First-principles data

hexagonal Co2TiIn [P6_3/mmc] was studied in PBEsol+DMFT at 600 K with a fixed double counting, paramagnetic, where its paramagnet's gap by DMFT equals 0.0 eV, its mass enhancement by DMFT equals 1.78, its electronic heat capacity coefficient γ by DMFT, per formula unit equals 23.6 mJ/(mol K²), its largest instantaneous local moment along one axis by DMFT equals 1.62 μB and its paramagnet's largest lasting local moment along one axis by DMFT equals 0.45 μB.
monoclinic KTl3In2Cl6 [C2/m] was studied in r2SCAN+rVV10 shifted to the HSE06 gap, where its onset of direct absorption at 1 per μm equals 2.88 eV, its calculated onset above band gap equals 0.03 eV, its onset of direct absorption at 10 per μm equals 3.50 eV, its direct absorption at 589 nm equals 0.00 per μm and its efficiency of an ideal solar cell 0.5 μm thick by direct absorption equals 5.9 %.
Within r2SCAN, a small hole polaron in rhombohedral TlCd(NO2)3 [R3] is found to have a trapping energy of 0.70 eV, a level above valence band of 1.93 eV, a distortion energy of 1.23 eV and a hopping barrier of 0.22 eV.
tetragonal Ti8Sb [I4/mmm] was studied in r2SCAN+DMFT at 600 K with a fixed double counting, paramagnetic, where its paramagnet's gap by DMFT equals 0.0 eV, its mass enhancement by DMFT equals 1.19, its electronic heat capacity coefficient γ by DMFT, per formula unit equals 26.8 mJ/(mol K²), its largest instantaneous local moment along one axis by DMFT equals 1.64 μB and its paramagnet's largest lasting local moment along one axis by DMFT equals 0.14 μB.
hexagonal Nb4C3S [P6_3/mmc] was studied in r2SCAN, where its states at the Fermi level equals 0.34 per eV per atom.
Within r2SCAN, Zr2Ni2Bi [P4/mbm] is found to have a plasma frequency of 3.15 eV, a rms Fermi velocity of 4.17 ×10⁵ m/s, a resistivity times mean free path of 22.5 ×10⁻¹⁶ Ω m², a lowest plasma frequency of 2.41 eV, a highest plasma frequency of 4.25 eV and a resistivity times mean free path along best axis of 13.0 ×10⁻¹⁶ Ω m².
Within r2SCAN, orthorhombic Ba3Au4Ga4 [Immm] is found to have an elastic constant (C44) of 15.7 GPa, an elastic constant (C55) of 19.3 GPa and an elastic constant (C66) of 13.4 GPa.
Within r2SCAN+rVV10, tetragonal LiAg2AsSe4 [I-4] is found to have a mean Bader basin volume (Li) of 3.6 Å³, a mean Bader basin volume (Ag) of 23.5 Å³, a mean Bader basin volume (As) of 18.2 Å³ and a mean Bader basin volume (Se) of 32.1 Å³.
monoclinic HfTa5C6 [C2/m] was studied in r2SCAN, where its plasma frequency equals 6.74 eV, its rms Fermi velocity equals 8.34 ×10⁵ m/s, its resistivity times mean free path equals 9.32 ×10⁻¹⁶ Ω m², its lowest plasma frequency equals 6.37 eV, its highest plasma frequency equals 6.92 eV and its resistivity times mean free path along best axis equals 8.79 ×10⁻¹⁶ Ω m².
Within PBEsol, a vanadium-on-Sn substitution in chalcopyrite zinc tin antimonide (doped with 25% vanadium) (remark: doubtful: the moment doesn't fit the electron count, so bands are partly filled on this k-mesh) is found to have a net spin moment of the cell of 1.221 μB and a largest spin moment on one atom of 1.460 μB.
The Mössbauer hyperfine parameters of 99Ru in monoclinic Ca4RuGa [C2/c] was studied in r2SCAN, where its isomer shift against Ru metal (Ru) equals 0.12 mm/s, its quadrupole coupling (Ru) equals 0.38 mm/s, its field gradient Vzz (Ru) equals 4.95 ×10²¹ V/m² and its field gradient's asymmetry (Ru) equals 0.45.
The (100) surface of NaErCl4 [P2/c] (ending in half a plane of Na over Cl, from the bulk band edges) was studied in HSE06 (remark: 4f levels left out), where its surface electron affinity equals 1.34 eV.
tetragonal Li2BaGeO4 [I-42m] was studied in HSE06 (remark: doubtful), where its hole mass (harmonic mean over directions) equals 1.160 m_e.
Within r2SCAN, tetragonal Ti5ZnIn2 [I4/mmm] is found to have a log moment slope with log volume of 2.48 and a hydrostatic bulk modulus of 101 GPa.
Within r2SCAN, tetragonal ZnIn8 [I4/mmm] (remark: metallic, and in good metals electrons carry most of the heat) is found to have a bulk over shear modulus of 7.06, a longitudinal sound speed of 2.70 km/s, a transverse sound speed of 0.93 km/s, a mean sound speed of 1.06 km/s, a Debye temperature of 108 K and a minimum lattice thermal conductivity of 0.30 W/(m K).
F_O in orthorhombic silver metasilicate (Ag2SiO3) [P2_12_12_1] (Wyckoff position 4a (0.1, 0.94, 0.96)) was studied in HSE06 (remark: further charges may be stable), where its transition level above valence band (+1/0) equals 1.93 eV and its transition level below conduction band (+1/0) equals 0.09 eV.
Within r2SCAN, monoclinic RbYSiO4 [P2_1/m] is found to have an energy of formation of -3.13 eV/atom.
B2 ruthenium monoaluminide [Pm-3m] was studied in BLYP, where its elastic constant C33 equals 286 GPa, its elastic constant C44 equals 98.0 GPa and its elastic constant C66 equals 98.0 GPa.
Within PBEsol, monoclinic La3Cd2Sn4 [C2/m] (remark: without LO-TO splitting) is found to have a top optical phonon of 176 cm-1.
Within r2SCAN+U, Y2Co(SO4)2(TeO3)2 [P-1] (at 300 K) is found to have a cubic forces at classical thermal displacements percent of harmonic of 14.
Within SevenNet-l3i5 (machine-learned potential), rhombohedral Sc2Ru3Ir [R-3m] is found to have an energy of formation of -0.48 eV/atom.
trigonal ScRh3Al2 [P-3m1] was studied in r2SCAN, where its elastic constant (C11) equals 322 GPa, its elastic constant (C12) equals 124 GPa, its elastic constant (C13) equals 123 GPa, its elastic constant (C33) equals 319 GPa, its elastic constant (C44) equals 102 GPa and its elastic constant (C14) equals -3.1 GPa.
Within r2SCAN, NaLi2NbSi4O12 [P2/c] is found to have a density of 3.30 g/cm³, an energy above competing phases of 50 meV/atom and a cohesive energy of 5.99 eV/atom.
Within r2SCAN, orthorhombic Hf3O3N2 [Cmc2_1] is found to have an elastic constant (C11) of 319 GPa, an elastic constant (C12) of 158 GPa, an elastic constant (C13) of 126 GPa, an elastic constant (C22) of 346 GPa, an elastic constant (C23) of 104 GPa and an elastic constant (C33) of 306 GPa.
Within HSE06, monoclinic RbK2MoS4 [C2] is found to have a calculated least direct gap of 1.17 eV.
tetragonal PbVO3 was studied in r2SCAN+U, where its density equals 7.42 g/cm³ and its energy above competing phases equals 15 meV/atom.
Within r2SCAN+U+rVV10, Fe2SBr2 [Cmcm] is found to have a density of 3.85 g/cm³.
Within r2SCAN+rVV10, a film of orthorhombic ZrGe2(010) on sodalite-type Ca4Al6O13(100) (remark: this method failed a lab check: work of separation) is found to have a work of separation of 1.12 J/m².
LaCo2Ga5 [Immm] was studied in r2SCAN, where its electrons per atom (filled shells, Ga 4s) equals 1.1, its band centre from the Fermi level (filled shells, Ga 4s) equals -6.53 eV, its electrons per atom (filled shells, Ga 4p) equals 2.1 and its band centre from the Fermi level (filled shells, Ga 4p) equals -3.51 eV.
tetragonal CoPt [P4/nmm] was studied in PBEsol+SOC, where its density of states within about 0.2 eV of the Fermi level equals 1.016 states/eV per atom, its largest spin moment on one atom equals 1.779 μB and its largest orbital moment on one atom, in size equals 0.055 μB. When CoPt (P4/mmm) is measured, the ordered moment is 1.7 μB (for Co, on a powder).
The K 2p3/2 photoelectron line of trigonal K2BaMnV2O8 [P-3m1] was studied in r2SCAN+U, where its binding energy from the valence band top equals 293.22 eV.
Conduction-band electrons in tetragonal Ca2ZnSbN [P4/mmm] was studied in r2SCAN + SOC (remark: The undoped crystal's own electrons and holes change the coefficient by 10 μV/K or more up to 10²⁰ per cm³ at 300 K, up to 10²⁰ at 600 K and up to 10²¹ at 900 K, and the second set's often at heavier doping and lower temperature too. Those values, of which some even have their sign reversed, hang on the overlap, and on giving electrons and holes the same relaxation time. r2SCAN can close a real gap. HSE06 gives these bands no gap), where its highest power factor over relaxation time (300 K) equals 4.8 ×10¹⁰ W/(m K² s), its highest power factor over relaxation time (600 K) equals 12 ×10¹⁰ W/(m K² s) and its highest power factor over relaxation time (900 K) equals 16 ×10¹⁰ W/(m K² s).